DFT results

* amorphous Al–O (40 at.% Al and 60 at.% O), Cl$_\text{O}$ defect, mean over sites, Fermi level at the valence band's top, against Cl2 molecules and O2 molecules: hybrid DFT (HSE06) (remark: this method failed its lab check; a learned potential made the glass; the carrier often lies away from the defect) E$_{f}$ (q = 0) 5.53 eV, E$_{f}$ (q = -1) 10.00 eV
* V$_{3}$Ge (vanadium germanide) (P4/mmm): DFT (r2SCAN) V/N 13.4 A^3/atom; vs lab value: V3Ge (Pm-3n): volume = 13.65 Å³/atom (diffraction)
* Ca$_{2}$CuCoN$_{2}$ (calcium copper cobalt nitride) (Pmmm): DFT (r2SCAN) n-type DOS effective mass 1.0 m_e, N$_{c}$ at 300 K 2.6e+19 per cm³, separation between the lowest conduction band and the next one of the same spin 0.01 eV, hole mass 1.6 m_e, density of states effective mass of holes 4.0 m_e, effective density of states in the valence band at 300 K 2e+20 per cm³
* CuCr$_{5}$Se$_{8}$ (copper chromium selenide) (F-43m): DFT (r2SCAN) volumetric mass density 5.50 g/cm^3
* Sr$_{0.5}$Pb$_{0.5}$Zr$_{0.5}$Sn$_{0.5}$O$_{3}$–SrZrO$_{3}$ heterointerface, strained to KTaO$_{3}$ (001): a dielectric-dependent hybrid with spin–orbit coupling (remark: this method failed a lab check: barrier for electrons) conduction band offset (second layer relative to the first layer) 0.636 eV
* P-3m1 PtTe2(0001) on Ia-3 Dy2O3(110): r2SCAN+rVV10 with HSE06 band edges (remark: this method failed a lab check: a barrier's change between two metals on one substrate; 4f levels left out) Schottky barrier height for electrons 3.32 eV, Schottky barrier height for holes 2.17 eV
* La$_{2}$MgNiO$_{6}$ (lanthanum magnesium nickel oxide) (R-3), Al$_\text{Mg}$ defect: r2SCAN with HSE06 band edges (remark: further charges may be stable) ZPL position for hole capture by a center of charge 0 2.08 eV, lattice relaxation energy for hole capture by the 0 charge state 0.57 eV, mean energy of the phonons coupled to hole capture by a centre of charge 0 60 meV, lower limit of the Huang-Rhys parameter for hole capture at q = 0 9.5, classical barrier ΔE$_{b}$ for non-radiative hole capture in the 0 charge state 0.99 eV, PL peak position for radiative hole capture by the 0 charge state 1.51 eV
* intermetallic SrPd$_{3}$Zn$_{9}$ (C2/m): DFT (r2SCAN) average Bader volume of Sr 17.6 Å3, average Bader volume of Pd 18.8 Å3, average Bader volume of Zn 15.1 Å3
* ThNi$_{2}$Si$_{2}$ (thorium nickel silicide) (I4/mmm): DFT (r2SCAN) per-atom electron population of the occupied Si(3p) states 2.9, occupied Si 3p band center relative to the Fermi level -3.48 eV
* intermetallic YPd$_{5}$Sn (P4/mmm): DFT (r2SCAN) modulus of elasticity in shear 47.2 GPa, Young's modulus 127 GPa, Poisson's ratio (μ) 0.34, volumetric mass density 9.76 g/cm^3, incompressibility K 135 GPa, universal elastic anisotropy index 0.63
* Ca$_{2}$BiSbO$_{6}$ (P2$_{1}$/c): DFT (r2SCAN) magnetization M 0.00 Bohr magnetons per atom
* amorphous Al$_{0.35}$Sn$_{0.31}$In$_{0.2}$Ga$_{0.14}$O$_{1.655}$: r2SCAN+rVV10 (remark: a learned potential made the glass) specific mass 5.37 g/cm^3
* Ba$_{2}$SiS$_{4}$ (Pnma): r2SCAN+rVV10 n-type DOS effective mass 1.6 m_e, N$_{c}$ at 300 K 5e+19 per cm³, splitting between the lowest and second-lowest conduction bands 0.00 eV, hole mass 1.4 m_e, density of states effective mass of holes 4.2 m_e, effective density of states in the valence band at 300 K 2.1e+20 per cm³
* Y$_{2}$SnAs (yttrium tin arsenide) (Cmcm): r2SCAN+rVV10 spectral reflectance R(λ) at 450 nm 41 %, spectral reflectance R(λ) at 550 nm 40 %, spectral reflectance R(λ) at 633 nm 37 %, spectral reflectance R(λ) at 650 nm 37 %
* intermetallic La$_{2}$Rh$_{5}$Ga$_{4}$ (Fmmm): DFT (r2SCAN) heat of formation -0.85 eV/atom
* Cu$_{16}$Cd$_{7}$FeSn$_{8}$Te$_{16}$S$_{16}$ (Fmm2): r2SCAN+rVV10 magnetization M 0.00 Bohr magnetons per atom